Within HSE06 hybrid DFT, SrAg2As2O7 in C2 is found to have a calculated least direct gap of 3.50 eV.
CsTb(CO3)2 in C2/c was studied in HSE06 hybrid DFT (remark: 4f levels left out), where its calculated least direct gap equals 6.16 eV.
Fr2NaAs in P63/mmc was studied in r2SCAN+rVV10, where its calculated least direct gap equals 0.25 eV, its calculated band gap with spin-orbit coupling equals 0.07 eV and its calculated least direct gap with spin-orbit coupling equals 0.18 eV.
NaMgAs in P4/nmm was studied in HSE06 hybrid DFT, where its calculated least direct gap equals 1.82 eV.
Within HSE06 hybrid DFT, AsPSe3 in Ima2 is found to have a calculated least direct gap of 2.19 eV and a calculated band gap with spin-orbit coupling of 1.91 eV.
Cs2BaSrF6 in P21/c was studied in HSE06 hybrid DFT, where its calculated least direct gap equals 8.10 eV and its calculated band gap with spin-orbit coupling equals 8.05 eV.
Within HSE06 hybrid DFT, SrPr2Se4 in I-42d (remark: 4f levels left out) is found to have a calculated least direct gap of 2.51 eV.
Within HSE06 hybrid DFT, C26H46O4 in P-1 is found to have a calculated least direct gap of 4.64 eV and a calculated band gap with spin-orbit coupling of 4.55 eV.
Within HSE06 hybrid DFT, CrNpF6 in R-3 is found to have a calculated least direct gap of 2.52 eV.
Within HSE06 hybrid DFT, Ca2PF in Pmmn is found to have a calculated least direct gap of 1.91 eV and a calculated band gap with spin-orbit coupling of 1.89 eV.
Within HSE06 hybrid DFT, Bi2Co2O7 in Fd-3m is found to have a calculated least direct gap of 0.49 eV.
BiCu3S3 in P212121 was studied in HSE06 hybrid DFT, where its calculated least direct gap equals 1.83 eV. In experiments on BiCu3S3 (P212121), the smallest direct gap is 1.18 eV (film, 80 K, optical absorption onset).
NaLiSeO4 in I-4 was studied in HSE06 hybrid DFT, where its calculated least direct gap equals 6.43 eV and its calculated band gap with spin-orbit coupling equals 6.17 eV.
Within HSE06 hybrid DFT, Ca3Cr2Si3O12 garnet is found to have a calculated least direct gap of 5.36 eV.
Within HSE06 hybrid DFT, ZnSnAsP in Cc is found to have a calculated least direct gap of 1.14 eV, a calculated band gap with spin-orbit coupling of 1.09 eV and a calculated least direct gap with spin-orbit coupling of 1.09 eV.
Within HSE06 hybrid DFT, Al2SnSe4 in Cccm is found to have a calculated least direct gap of 2.34 eV, a calculated band gap with spin-orbit coupling of 2.25 eV and a calculated least direct gap with spin-orbit coupling of 2.25 eV.